When TaTi3Hf2N6 (space group #12) is calculated with r2SCAN meta-GGA, the minimum Ti–N interatomic distance is 2.13 Å, the minimum Hf–N interatomic distance is 2.21 Å and the minimum Ta–N interatomic distance is 2.21 Å.
We ran r2SCAN meta-GGA on HgCdSTe (space group #6) and found that its maximum zone-centre phonon frequency ω_max of the modelled cell is 259.3 1/cm.
We ran DFT (PBEsol) on Ni3Ba (space group #166) (-2% strain applied along the [0001] axis) and found that its minimum optical phonon frequency ω_min at the Γ point (imaginary modes negative) is 49.56 1/cm.
We ran HSE06 + SOC on CuGaTeSe (space group I212121) and found that its a-axis Seebeck coefficient α_a (undoped, T = 600 K) is -554 μV/K, its a-axis Seebeck coefficient α_a (undoped, T = 900 K) is -362 μV/K, its intrinsic Seebeck coefficient along the b axis at 600 K is -545 μV/K, its intrinsic Seebeck coefficient along the b axis at 900 K is -354 μV/K, its c-axis Seebeck coefficient α_c (undoped, T = 600 K) is -572 μV/K and its c-axis Seebeck coefficient α_c (undoped, T = 900 K) is -370 μV/K.
When C17H13AgClN3S (space group P-1) is calculated with r²SCAN+rVV10, the energy above hull (E_hull) is 247 meV atom⁻¹, the cohesive energy E_c is 5.09 eV/atom and the calculated density is 1.92 g/cm^3.
When Ti4V2Al3C3 (space group C2/c) is calculated with r2SCAN meta-GGA, the mean Ti Bader volume is 9.8 Å³, the mean V Bader volume is 10.5 Å³, the mean Al Bader volume is 20.2 Å³ and the mean C Bader volume is 12.0 Å³.
When Ge2N2O (space group Imm2) (+1.6% biaxial strain in the (001) plane) is calculated with MACE-MPA-0+D3(BJ) (machine-learned potential), the mean atomic volume is 13.9 A^3/atom. As measured, unstrained Ge2N2O (Cmc21) has a volume of 13.68 Å³/atom (diffraction).
When Ga2BaSe2S2 (space group #66) (at a temperature of 600 K) is calculated with r²SCAN+rVV10, the median speed of heat-carrying phonons along the highest-κ direction is 1.7 km/s and the median relaxation time of heat-carrying phonons along the highest-κ direction is 4.0 ps.
We ran r2SCAN meta-GGA on Zn3PdIr2Zr3 (space group #189) and found that its unscreened plasma energy of the conduction electrons is 3.90 eV, its lowest of the three principal unscreened plasma energies is 3.22 eV, its first (lowest) plasmon energy is 13.85 eV, its solar absorptance α_s (opaque) is 40 %, its T_lum (film thickness 10 nm) is 22 % and its hyperbolic bandwidth is 0.00 eV.
When Mg on Ga's site in Ga5P3Se3 (space group Pmm2) (site 2g at 0 0.34 0.01) is calculated with r²SCAN with HSE06 band edges (remark: further charges may be stable), the PL FWHM (300 K, electron capture, initial charge 0) is 0.33 eV.
We ran r²SCAN shifted to the HSE06 gap on InMnYS3 (space group #62) and found that its refractive index n_a at 589 nm is 3.31, its n_b(589 nm) is 3.49 and its n (E ∥ c, λ = 589 nm) is 3.80.
We ran SOGGA11 on a neutral vacancy on the arsenic sublattice (next to 6 Hf) in ZrHfSbAs (space group #164) (32-atom supercell) and found that its near-Fermi-level density of states (DOS, window half-width ≈ 0.4 eV) is 0.487 states/eV per atom.
We ran r2SCAN meta-GGA on SnIn5Sb3Te (space group #1) and found that its calculated density is 5.51 g/cm^3, its E_hull (compound itself excluded from the hull) is 5 meV atom⁻¹, its cohesive energy E_c is 2.76 eV/atom and its DOS at E_F is 0.00 per eV per atom.
We ran DFT (PBEsol) on CuGa3Bi2Se2 (space group P-4m2) and found that its elastic modulus C33 is 65.67 GPa, its elastic modulus C44 is 26.73 GPa, its Poisson's ratio (Voigt–Reuss–Hill average) is 0.331, its speed of sound (longitudinal, polycrystalline) is 3.440 km/s, its S-wave velocity of the polycrystalline material is 1.730 km/s and its elastic Debye temperature θ_D is 194.0 K.
We ran r2SCAN meta-GGA on Si3C (space group #44) and found that its minimum optical phonon frequency ω_min at the Γ point (imaginary modes negative) is 75.48 1/cm.
When CaP2S6 (space group #15) (at a temperature of 300 K) is calculated with r2SCAN meta-GGA, the median MFP of heat-carrying phonons is 4.7 nm, the median phonon group velocity (heat-carrying modes) is 2.0 km/s and the median relaxation time τ of the heat carriers is 2.6 ps.